Within DFT (r2SCAN), Al2 Gd6 S14 Si1 in P3 is found to have a formation energy of -1.93 eV atom⁻¹.
Within r2SCAN+rVV10, Sb1 Sc1 Zn1 Zr5 in C2 is found to have an average volume per atom of 22.2 Å³ per atom.
Within DFT (r2SCAN), Ag1 Ba5 Pt1 in P2_1/m is found to have a Ba 5d contribution to N(EF) in states per eV per Ba atom of 0.98, a Pt 5d contribution to N(EF) in states per eV per Pt atom of 0.049 and an Ag 4d contribution to N(EF) in states per eV per Ag atom of 0.032.
cesium zirconium chloride (110) on a gallium antimonide (110) substrate was studied in r2SCAN+rVV10 with HSE06 band edges, where its valence band lineup (Cs2ZrCl6 measured from GaSb) equals -3.63 eV and its conduction band lineup (Cs2ZrCl6 measured from GaSb) equals 0.682 eV.
B12 Mg1 Si2 in Pnma was studied in DFT (r2SCAN), where its phonon free energy at 50 K equals 116 meV per atom, its phonon free energy at 100 K equals 116 meV per atom, its phonon free energy at 200 K equals 114 meV per atom, its phonon free energy at 298 K equals 108 meV per atom, its phonon free energy at 600 K equals 64 meV per atom and its phonon free energy at 1000 K equals -43 meV per atom.
Within r2SCAN+rVV10, Bi2 C3 In2 Zr4 in P-3m1 is found to have a density ρ of 7.97 g/cm3, an energy relative to competing phases of 32 meV per atom, a cohesive energy of 5.90 eV atom⁻¹ and a density of states at the Fermi level of 0.31 per eV per atom.
O6 Pt1 Sr2 Y1 in P2_1/c was studied in hybrid DFT (HSE06), where its largest unsigned sphere-projected magnetic moment among platinum sites equals 0.40 μB and its largest unsigned sphere-projected magnetic moment among oxygen sites equals 0.10 μB.
Within hybrid DFT (HSE06), H2 Si1 Sr3 in Cmcm is found to have a computed smallest direct gap of 0.79 eV and a computed E_gap with SO coupling of 0.79 eV.
Within r2SCAN+rVV10, C30H30HgN4 in P-1 is found to have an electron DOS effective mass of 2.4 m₀, a conduction-band effective DOS at 300 K of 9.2e+19 cm⁻³, a spacing of the two lowest CBs of 0.32 eV, a hole effective mass of 5.7 m₀, a mh* (DOS) of 9.1 m₀ and a 300 K effective density of valence-band states NV of 6.8e+20 cm⁻³.
Br6 Rb1 Sb1 Zn1 in P312 was studied in r2SCAN+rVV10, where its average volume per atom equals 35.1 Å³ per atom.
C10H12O8 in P-1 was studied in rVV10 (remark: doubtful: the cell isn't fully relaxed), where its average volume per atom equals 9.4 Å³ per atom. In the lab, C10H12O8 (P-1) shows a volume of 9.93 Å³/atom (295 K, diffraction).
Ag1 Sn3 Sr4 in Pmm2 was studied in DFT (r2SCAN), where its saturation magnetic polarisation Js equals 0.030 T and its DOS spin polarization at EF equals -8 %.
The (11-20) surface plane of Bi1 Zr5 in P-62m was studied in DFT (r2SCAN), where its surface energy σ equals 1.30 J m⁻².
Within DFT (r2SCAN), Ca3 Pt1 Sr1 in Cmmm is found to have a bandwidth of hyperbolic dispersion of 0.00 eV and an avg. Im ε_inter for λ from 800 to 2500 nm of 33.
B1 Cs1 Gd2 Na2 O11 P2 in Cmcm was studied in DFT (r2SCAN), where its EFG tensor eigenvalue Vzz for B equals 2.59 ×10²¹ V/m², its EFG asymmetry parameter η at the B site equals 0.05, its magnitude of e²qQ/h at the B site equals 2.55 MHz, its frequency of the uppermost B NQR line equals 1.27 MHz, its EFG tensor eigenvalue Vzz for P equals 0.69 ×10²¹ V/m² and its EFG asymmetry parameter η at the P site equals 0.82.
Within hybrid DFT (HSE06), Co1 Cs3 F9 Zn2 in R-3m is found to have a computed electronic band gap of 4.68 eV.
Within r2SCAN+D4, C2 Cu1 Na1 in P4/mmm (-2% (110) biaxial strain) is found to have a strain energy per atom of 11.57 meV per atom and a half-trace of the in-plane stress tensor (compression negative) of -5.805 GPa.
Within B3PW91, P5 Sb1 Sr6 in P31m (with the lattice vectors of Ca6SbP5) is found to have a computed Eg (direct) of 2.213 eV.
Rh12 Si7 Zr2 in P-3 was studied in DFT (r2SCAN), where its worst-axis resistivity scaling figure of merit ρ0 × λ equals 139 ×10⁻¹⁶ Ω m².
Within DFT (r2SCAN), Mg3 Pt2 Y4 in P2/m is found to have a worst-axis resistivity scaling figure of merit ρ0 × λ of 30.3 ×10⁻¹⁶ Ω m².
Within DFT-PBEsol, Co1 Fe1 Ni2 in P4/mmm is found to have a density of electronic states g(E) within roughly 0.4 eV on either side of the Fermi level of 0.845 states/eV per atom, a spin polarization near the Fermi level of -43.66 % and a largest atomic spin magnetic moment of 2.724 μB.
Ag2 I6 Ir1 in R-3 was studied in r2SCAN+D3(BJ), where its average volume per atom equals 32.0 Å³ per atom.
Re1 S6 Se2 Ta3 in Imm2 was studied in vdW-DF-cx (remark: doubtful: it includes the strain energy of another functional's geometry), where its formation energy equals -1.00 eV atom⁻¹.
Nb3 Te4 in P6_3/m was studied in r2SCAN+rVV10, where its frequency-pressure slope of the highest phonon mode equals 1.6 cm-1/GPa, its Grüneisen parameter of the highest-frequency mode equals 0.42, its lowest Grüneisen parameter among modes from 50 cm-1 upward equals 0.42 and its incompressibility equals 64 GPa. Measurements on it find a bulk modulus of 70 GPa (synchrotron powder X-ray diffraction in a diamond anvil cell).